Computed values

amorphous Si57Sr26Mg17 oxide by a learned potential -> mass density 3.062 g/cm3, atomic density (N) 69.653 atoms/nm³, cation coordination number (average) 4.873
famatinite Cu3SbS4 [I-42m], Au substituting for Sb, 1 in 4 by r2SCAN+D4 -> N(E) within ~0.4 eV of E$_{F}$ 0.369 states/eV per atom
LuPS4 [P21/c], (100) surface, ending in S over S and S by r2SCAN+rVV10 -> γ$_{surf}$ 0.13 J/m2
film of B$_{4}$C (010) on InGaSb$_{2}$ (100) [zincblende (110)] by r2SCAN+rVV10 with HSE06 band edges -> band offset VBM(film) − VBM(substrate) -1.80 eV, band offset CBM(film) − CBM(substrate) 1.87 eV
Y$_{2}$Co$_{2}$Cu [Immm] by PET-OMat-S (machine-learned potential) -> lowest zone-center optical phonon frequency (negative if imaginary) 106.6 cm⁻¹
Ta$_{2}$Nb$_{5}$ [C2/m], $\mathrm{Mo_{Nb}}$ (next to 9 Nb and 5 Ta), substitution level 1/20 by hybrid DFT (HSE06) -> N(E) within ~0.4 eV of E$_{F}$ 1.044 states/eV per atom
Ni$_{2}$Zn$_{2}$H [Cmce] by DFT (r2SCAN) -> shear modulus μ 33.1 GPa, E 92.7 GPa
VSn$_{2}$PtS$_{8}$ [P2/m] by OFR2 -> calculated energy gap 0.00 eV
cubic CaVO3 [Pm-3m] by optB88-vdW -> N(E) within ~0.2 eV of E$_{F}$ 0.325 states/eV per atom, DOS spin polarization near E$_{F}$ 13.01 %, highest spin moment of any atom 0.308 μ_B
B2 caesium iodide by diffusion Monte Carlo on cohesion (with LDA's fixed nodes, against r2SCAN) -> DMC correction to the cohesive energy 0.18 eV atom⁻¹
Rb$_{2}$KAu$_{3}$Bi$_{2}$ [R$\bar{3}$m] by r2SCAN+rVV10 shifted to the HSE06 gap -> ordinary index n$_{o}$ at 589 nm (E ⊥ c) 4.71, refractive index n$_{c}$ at 589 nm 4.90
Mg$_{6}$Sb$_{2}$Te$_{3}$(100) [Imm2] by r2SCAN+rVV10 -> VBM depth below vacuum 5.42 eV
MnSiF6 [R-3] by r2SCAN + spin-orbit coupling -> MCA constant -0.14 MJ/m³, magneto-crystalline anisotropy energy E$_{MCA}$ -0.085 meV per magnetic atom
Ba3TiSn2O9 [P-3m1] by DFT (r2SCAN) -> distance between the nearest titanium and oxygen atoms 1.99 Å, distance between the nearest tin and oxygen atoms 2.06 Å, distance between the nearest barium and oxygen atoms 2.87 Å
Mg$_{2}$Pd$_{3}$Sn [C2/m] by hybrid DFT (HSE06) -> N(E) within ~0.4 eV of E$_{F}$ 0.292 states/eV per atom
ZrVCl$_{6}$ [P$\bar{3}$1c] by r2SCAN+U+rVV10 -> Θ$_{CW}$ -1.6 K
Hf2Ni3Al [P63/mmc] by DFT (r2SCAN) -> plasma frequency 3.21 eV, rms Fermi velocity ⟨v_F²⟩^(1/2) 2.62 ×10⁵ m/s, ρλ 13.8 ×10⁻¹⁶ Ω m², min. plasma freq. 3.12 eV, largest principal value of ω$_{p}$ 3.39 eV, ρλ product along the best axis 13.8 ×10⁻¹⁶ Ω m²
K$_{2}$HgCl$_{4}$·H$_{2}$O [Pbam] by DFT (r2SCAN) -> energy above the ground-state hull 0.0 meV/atom, E$_{coh}$ 2.95 eV atom⁻¹, ρ 3.41 g/cm3, E$_{form}$ (SOC) -1.465 eV atom⁻¹
Mg$_{3}$ZnO$_{4}$ [Cmmm], $\mathrm{Li_{Zn}}$, growth conditions giving the lowest defect formation energy by r2SCAN with HSE06 band edges (remark: further charges may be stable) -> defect formation energy at mid-gap -0.63 eV
Y$_{4}$ZnSi$_{3}$ [Pmm2], $\mathrm{Zn_{i}}$ by DFT (r2SCAN) -> Zn binding energy (one added atom) -1.29 eV, insertion voltage for a single Zn atom -0.64 V, volume occupied by a single inserted Zn atom 14.4 Å3, net cell magnetic moment change ΔM for one added Zn atom -0.31 μ_B
GaTe (gallium(II) telluride) [C2/m] by r2SCAN+rVV10 -> 11 component of the elastic stiffness tensor in Voigt notation 52.5 GPa, 12 component of the elastic stiffness tensor in Voigt notation 10.4 GPa, 13 component of the elastic stiffness tensor in Voigt notation 18.4 GPa, 22 component of the elastic stiffness tensor in Voigt notation 68.6 GPa, 23 component of the elastic stiffness tensor in Voigt notation 6.5 GPa, 33 component of the elastic stiffness tensor in Voigt notation 15.9 GPa
Ti$_{2}$GeC MAX phase by vdW-DF2 -> bulk modulus B 130 GPa [observed: bulk modulus = 211 GPa (MAX phase)]
WMo$_{3}$Se$_{8}$ [P$\bar{6}$m2], W 4f7/2 core level by hybrid DFT (HSE06) -> E$_{B}$ measured from E$_{VBM}$ 31.22 eV
wulfenite (PbMoO4) [I41/a] by hybrid DFT (HSE06) -> isotropic shear modulus 23.4 GPa, orientation-averaged Young's modulus 63.2 GPa, isotropic Poisson's ratio 0.350, elastic constant C$_{11}$ 104 GPa, elastic constant C$_{12}$ 65.3 GPa, elastic constant C$_{13}$ 50.9 GPa [observed: shear modulus = 24.5 GPa (wulfenite, single crystal, 298 K, isotropic average), Young's modulus = 66 GPa, Poisson's ratio = 0.342 (298 K, Hill average from single-crystal elastic constants, ultrasonic pulse), C11 = 108 GPa (experiment of Gabrielyan 1975), C12 = 68 GPa (ultrasound velocities), C13 = 53 GPa (ultrasound velocities)]
NaInAsH [P63mc] by DFT (r2SCAN) (remark: without LO-TO splitting) -> highest-frequency Γ mode without LO–TO splitting 1516 cm⁻¹
OsOF5 [Pna21] by r2SCAN+rVV10 shifted to the HSE06 gap -> optical absorption edge at 1 μm⁻¹ (direct transitions only) 2.90 eV, calculated absorption onset relative to the band gap 0.14 eV, optical absorption edge at 10 μm⁻¹ (direct transitions only) 2.99 eV, α$_{dir}$(589 nm) 0.00 per μm, ideal solar conversion efficiency of a 0.5 micron thick PV cell without phonon-assisted absorption 3.4 %
CaGeTe$_{2}$ [Pm] by r2SCAN and r2SCAN+rVV10 -> ε$_{∞}$ 12.6, ionic permittivity 12.8, n 3.56, Δn 0.808, electronic zero-frequency reflectivity R(0) 0.315, electronic dipole polarizability 23.2 Å³ per formula unit
TlTaSBr4 [C2] by r2SCAN+rVV10 -> principal component of the electric field gradient at the thallium site 3.62 ×10²¹ V/m², quadrupole asymmetry parameter for thallium 0.45, principal component of the electric field gradient at the tantalum site 1.94 ×10²¹ V/m², quadrupole asymmetry parameter for tantalum 0.01, Ta NQCC (absolute value) 149 MHz, highest-frequency Ta NQR line 31.9 MHz
CaAu$_{2}$AgZn$_{2}$ [P$\bar{3}$m1], under biaxial strain of -2% in the (0001) plane by DFT (r2SCAN) -> a-axis length 4.375 Å, c-axis lattice parameter 6.836 Å, ρ 9.857 g/cm3, mean distance to the closest neighbouring atom 2.689 Å, minimum distance from Ag to its nearest neighbors 2.821 Å, longest center-to-vertex distance in the Ag coordination polyhedron 3.418 Å
W$_{5}$Rh [P4/mmm] by SevenNet-0 (machine-learned potential) -> elastic constant C$_{44}$ 50.43 GPa, isotropic Poisson ratio (VRH) 0.441, longitudinal acoustic velocity (polycrystalline average) 4.704 km s⁻¹, transverse acoustic velocity v$_{T}$ in polycrystalline form 1.528 km s⁻¹, Debye temperature derived from elastic moduli 205.8 K
CsTe$_{2}$O$_{6}$ [Fd$\bar{3}$m] by DFT (r2SCAN) -> calculated band gap including spin-orbit coupling 0.00 eV [observed: CsTe2O6 (R-3m): band gap = 1.36 eV (powder, diffuse reflectance)]
Sr$_{2}$PdCu [R3m], under biaxial strain of -1% in the (11$\bar{2}$0) plane by CHGNet 0.3.0 (machine-learned potential) -> lowest zone-center optical phonon frequency (negative if imaginary) 48.20 cm⁻¹